Computed values

| compound | functional | lowest optical phonon at Γ (negative if imaginary) by r2SCAN [cm⁻¹] | highest phonon at Γ without the LO shift by r2SCAN [cm⁻¹] | lowest phonon among the waves that double the cell (negative if imaginary) by r2SCAN [cm⁻¹] | most imaginary phonon (negative, or 0 if there is none) by r2SCAN [cm⁻¹] | top of the phonon spectrum by r2SCAN [cm⁻¹] | mean phonon frequency by r2SCAN [cm⁻¹] | lab value |
|---|---|---|---|---|---|---|---|---|
| tetragonal barium peroxide | r2SCAN, harmonic | 169 | 908 | 64 | 0 | 912 | 251 | highest zone-centre phonon 843 cm⁻¹ (powder, Raman) |